{"formula": "rock salt nickel oxide (NiO)", "lab value": "standard entropy 38 J/(mol K) (298.15 K, evaluated compilation), heat capacity 10.59 cal/(mol K) (298 K)", "xc": "harmonic phonons (r2SCAN+U, with PBE+U's Born charges)", "ratio of upper to lower edge of the lowest phonon band gap (r2SCAN+U, 1 if no gap)": 1.03, "r2SCAN+U ZPE [meV per atom]": 60.5, "S_vib (298 K, r2SCAN+U) [J/(mol K)]": 37.0, "CV at 298 K (harmonic, r²SCAN+U) [J/(mol K)]": 40.2}
{"formula": "Li2TiO3", "sg": "C2/c", "lab value": "Li2TiO3 (A): standard entropy 91.76 J/(mol K) (298 K)", "xc": "r2SCAN+U, harmonic", "ratio of upper to lower edge of the lowest phonon band gap (r2SCAN+U, 1 if no gap)": 1.02, "r2SCAN+U ZPE [meV per atom]": 73.4, "S_vib (298 K, r2SCAN+U) [J/(mol K)]": 90.6}
{"formula": "spinel zinc ferrite (ZnFe2O4)", "sg": "No. 227", "lab value": "standard entropy 150.6 J/(mol K) (powder, 298.15 K, adiabatic calorimetry), heat capacity 138 J/(mol K) (powder, 298.15 K, adiabatic calorimetry)", "xc": "harmonic phonons (r2SCAN+U, with PBEsol+U's Born charges)", "ratio of upper to lower edge of the lowest phonon band gap (r2SCAN+U, 1 if no gap)": 1, "r2SCAN+U ZPE [meV per atom]": 65.1, "S_vib (298 K, r2SCAN+U) [J/(mol K)]": 127.4, "CV at 298 K (harmonic, r²SCAN+U) [J/(mol K)]": 135.8}
{"formula": "LiCrF4", "sg": "Cmmm", "xc": "harmonic phonons (r2SCAN+U, with PBE+U's Born charges)", "ratio of upper to lower edge of the lowest phonon band gap (r2SCAN+U, 1 if no gap)": 1, "r2SCAN+U ZPE [meV per atom]": 61.5, "S_vib (298 K, r2SCAN+U) [J/(mol K)]": 116.4, "CV at 298 K (harmonic, r²SCAN+U) [J/(mol K)]": 118.8}
{"formula": "NiK2F5", "sg": "No. 123", "xc": "harmonic phonons (r2SCAN+U, with PBEsol+U's Born charges)", "ratio of upper to lower edge of the lowest phonon band gap (r2SCAN+U, 1 if no gap)": 1.08, "r2SCAN+U ZPE [meV per atom]": 46.5, "S_vib (298 K, r2SCAN+U) [J/(mol K)]": 224.8, "CV at 298 K (harmonic, r²SCAN+U) [J/(mol K)]": 172.0}
{"formula": "rubidium hexafluorotitanate (Rb2TiF6)", "sg": "No. 164", "case": "element: Ti", "xc": "r2SCAN+U, harmonic", "ratio of upper to lower edge of the lowest phonon band gap (r2SCAN+U, 1 if no gap)": 1.06, "r2SCAN+U ZPE [meV per atom]": 44.8, "S_vib (298 K, r2SCAN+U) [J/(mol K)]": 276.3, "CV at 298 K (harmonic, r²SCAN+U) [J/(mol K)]": 193.5, "phonon band centre of Ti (r2SCAN with a Hubbard U correction) [cm^-1]": 362, "RMS displacement of Ti along one axis at 298 K (r2SCAN+U) [Å]": 0.108}
{"formula": "WHfRa2O6", "sg": "No. 139", "xc": "harmonic phonons (r2SCAN+U, with PBEsol+U's Born charges)", "ratio of upper to lower edge of the lowest phonon band gap (r2SCAN+U, 1 if no gap)": 1.05, "r2SCAN+U ZPE [meV per atom]": 53.1, "S_vib (298 K, r2SCAN+U) [J/(mol K)]": 250, "CV at 298 K (harmonic, r²SCAN+U) [J/(mol K)]": 207}
{"formula": "lithium tetrafluoronickelate(II) (Li2NiF4)", "sg": "No. 139", "xc": "harmonic phonons (r2SCAN+U, with PBE+U's Born charges)", "ratio of upper to lower edge of the lowest phonon band gap (r2SCAN+U, 1 if no gap)": 1, "r2SCAN+U ZPE [meV per atom]": 54.6, "S_vib (298 K, r2SCAN+U) [J/(mol K)]": 148.4, "CV at 298 K (harmonic, r²SCAN+U) [J/(mol K)]": 145.6}
{"formula": "Li3CoMnO5", "sg": "C2/m", "xc": "harmonic phonons (r2SCAN+U, with PBEsol+U's Born charges)", "ratio of upper to lower edge of the lowest phonon band gap (r2SCAN+U, 1 if no gap)": 1, "r2SCAN+U ZPE [meV per atom]": 78.6, "S_vib (298 K, r2SCAN+U) [J/(mol K)]": 131, "CV at 298 K (harmonic, r²SCAN+U) [J/(mol K)]": 176}